Computed values

1. La3Cu2Sn4 (C2/m): DFT-r2SCAN total DOS at the Fermi energy calculated with SOC 0.36 per eV per atom
2. SrAl2(P2O7)2 (P-1), valence-band holes: HSE06 with spin–orbit coupling (remark: The holes are so heavy that they may hop rather than move in bands, which the calculation assumes) Seebeck coefficient at 600 K and a carrier concentration of 1e+18 cm⁻³ 797 uV/K, Seebeck coefficient at 600 K and a carrier concentration of 1e+19 cm⁻³ 599 uV/K, Seebeck coefficient at 600 K and a carrier concentration of 1e+20 cm⁻³ 400 uV/K, Seebeck coefficient at 600 K and a carrier concentration of 1e+21 cm⁻³ 204 uV/K
3. Sr2MgNi3Ge4 (P-4m2): DFT-r2SCAN elastic modulus c11 147 GPa, elastic modulus c12 40.3 GPa, elastic modulus c13 61.7 GPa, elastic modulus c33 131 GPa, elastic modulus c44 54.5 GPa, elastic modulus c66 34.8 GPa
4. AgSb3 (P4/mmm): PET-OMat-S (machine-learned potential) volume per atom 25 A^3/atom
5. KPr(SO4)2 (P-1): DFT-r2SCAN elastic modulus c45 3.4 GPa, elastic modulus c46 -5.1 GPa, elastic modulus c56 -12.0 GPa
6. Co3PdNi8 (C2/m): DFT-r2SCAN mean interatomic distance between cobalt and its 12 nearest neighbouring atoms 2.501 Å, mean interatomic distance between palladium and its 12 nearest neighbouring atoms 2.519 Å
7. CaWO4 (I41/a): MACE-MPA-0 (machine-learned potential) shear modulus (VRH average) 12.74 GPa, Young's modulus (Voigt–Reuss–Hill average) 36.01 GPa, c11 122.0 GPa, c12 59.81 GPa, c13 40.28 GPa, c33 103.2 GPa; vs measured: shear modulus = 37.23 GPa (tetragonal, 293 K, Hill average of single-crystal elastic constants), Young's modulus = 96 GPa, C11 = 143 GPa (single crystal, 293 K), C12 = 55.4 GPa (single crystal, 293 K), C13 = 41 GPa (scheelite, single crystal, 298 K), C33 = 135.6 GPa (4.2 K, ultrasound velocities)
8. Y3RuO7 (C2221): DFT-r2SCAN first-neighbor distance r(Ru–O) 1.92 Å, first-neighbor distance r(Y–O) 2.20 Å
9. RuSi (100)/TiO2 (100) [P42/mnm] heterostructure: r2SCAN+rVV10 with HSE06 band edges valence band offset ΔE_v (positive if lower in TiO2) 2.69 eV, conduction band offset ΔE_c (positive if lower in TiO2) 0.02 eV
10. ordered Cs0.5Rb0.5F2 (I41/amd): PET-MAD-S 1.6 (machine-learned potential) shear modulus (VRH average) 9.62 GPa, Young's modulus (Voigt–Reuss–Hill average) 24.18 GPa, largest normal-mode wavenumber at the simulation cell's Brillouin-zone center 423.2 1/cm, total energy with respect to the Cmmm-ordered phase -7.073 meV per atom, isotropic Poisson ratio (VRH) 0.258, longitudinal wave speed c_L in a polycrystal 2.721 km s⁻¹
11. Ba2La2O5 (Pnma): DFT-r2SCAN band center of the strongest IR absorption 189 1/cm, intensity of the strongest IR band 843 km/mol, total infrared intensity 7804 km/mol, largest ω_LO among the polar modes 549 1/cm
12. Sc3Te2Se2 (C2/m), (31-1)-oriented surface: r2SCAN+rVV10 surface energy per unit area 0.5 J m-2
13. RaSrCaFeS6 (F-43m), spin-paired calculation: DFT-r2SCAN N(E) within ~0.4 eV of E_F 1.177 states/eV per atom
14. Zr2TiPd4As4 (Pm), electrons as charge carriers: HSE06 with spin–orbit coupling Seebeck coefficient at 900 K and a carrier concentration of 1e+18 cm⁻³ -2 uV/K, Seebeck coefficient at 900 K and a carrier concentration of 1e+19 cm⁻³ -2 uV/K, Seebeck coefficient at 900 K and a carrier concentration of 1e+20 cm⁻³ -5 uV/K, Seebeck coefficient at 900 K and a carrier concentration of 1e+21 cm⁻³ -25 uV/K
15. LaZn3As3 (Pnma), carbon substitutional on arsenic (C_As), direct coordinates 0.41 0.25 0.38, Wyckoff symbol 4c: r2SCAN with HSE06 band edges (0/−) thermodynamic transition level above the valence band edge 0.01 eV, (0/−) thermodynamic transition level below the conduction band edge 0.44 eV
16. Cu2O (cuprous oxide) (Pn-3m), oxygen divacancy (V_O–V_O): DFT-HSE06 binding energy for V_O^× + V_O^× → (V_O-V_O)^× (positive means attraction) 0.00 eV, binding energy for V_O^× + V_O^× + e⁻ → (V_O-V_O)′ (positive means attraction) 0.14 eV
17. Mg4SSe2Te (C222), C222 order: DFT-r2SCAN volume per atom 27 A^3/atom
18. Sc4Ge2Sb (I-42d): DFT-r2SCAN compression modulus 82 GPa
19. Ba2CuO2Cl (R-3m), neutral oxygen vacancy (V_O), O-rich chemical potentials: DFT-r2SCAN energy of formation with atoms fixed at their unrelaxed positions 5.34 eV, total moment difference (final − initial) 0.0 μ_B
20. ordered NbSe0.5S0.5 (Cm), ε_biax = -1% in the (001) plane: DFT-PBEsol volume per atom 16 A^3/atom
21. PdPtAgBi (F-43m): DFT-HSE06 calculated band gap E_g 0.0 eV
22. montroydite (mercuric oxide): r2SCAN and r2SCAN+rVV10 largest ω_LO among the polar modes 664 1/cm
23. TiPo3O8 (Ia-3): HSEsol magnetic moment 0.0 Bohr magnetons per atom
24. Cs2AuP (Cmcm): DFT-r2SCAN aggregate shear-wave velocity V_S 0.999 km s⁻¹, Debye characteristic temperature from elastic data 102.2 K
25. Rb4Cd2PbSn (Amm2): DFT-r2SCAN energy above the convex hull 0.0 meV per atom, E_coh 1.67 eV per atom, theoretical density 4.36 g/cm^3, formation energy with SOC -0.278 eV per atom
26. YMg3Rh4 (P4/mmm): DFT-r2SCAN elastic modulus c11 202 GPa, elastic modulus c12 74.5 GPa, elastic modulus c13 88.6 GPa, elastic modulus c33 196 GPa, elastic modulus c44 62.8 GPa, elastic modulus c66 53.8 GPa
27. Ca2TaWN5 (Cmc21), temp. 600 K: DFT-r2SCAN lattice contribution to the thermal conductivity parallel to a 4.0 W m-1 K-1, κ_ph ∥ b 1.2 W m-1 K-1, c-axis phonon thermal conductivity k_ph 1.4 W m-1 K-1
28. YBiO3 (Pnma), neutral oxygen vacancy (V_O), O-rich growth conditions, 4c site at fractional coordinates (0.45, 0.25, 0.65): DFT-r2SCAN energy of formation with atoms fixed at their unrelaxed positions 5.00 eV, total moment difference (final − initial) 0.0 μ_B
29. LiLaGe2 (Pnma): r2SCAN with spin–orbit coupling (remark: The undoped crystal's own electrons and holes change the coefficient by 10 μV/K or more up to 10²¹ per cm³ at 300 K, up to 10²¹ at 600 K and up to 10²¹ at 900 K, and the second set's often at heavier doping and lower temperature too. Those values, of which some even have their sign reversed, hang on the overlap, and on giving electrons and holes the same relaxation time. r2SCAN can close a real gap. HSE06 gives these bands no gap) intrinsic S at T = 300 K (DOS scattering model) 1 uV/K, intrinsic S at T = 600 K (DOS scattering model) -9 uV/K, intrinsic S at T = 900 K (DOS scattering model) -11 uV/K
30. PtCuIn (P4/nmm): DFT-r2SCAN colour parameter L* 85, color coordinate a* 1, CIE b* 10, chroma (C*_ab) 10
31. cubic antiperovskite potassium auride oxide, valence-band holes: HSE06 with spin–orbit coupling peak τ-scaled power factor σS²/τ at 300 K 50 ×10¹⁰ W/(m K² s), peak τ-scaled power factor σS²/τ at 600 K 81 ×10¹⁰ W/(m K² s), peak τ-scaled power factor σS²/τ at 900 K 94 ×10¹⁰ W/(m K² s)
32. Mg5SSeTe3 (R3m), -2.4% uniaxial deformation along [1-100]: DFT-PBEsol volume per atom 29 A^3/atom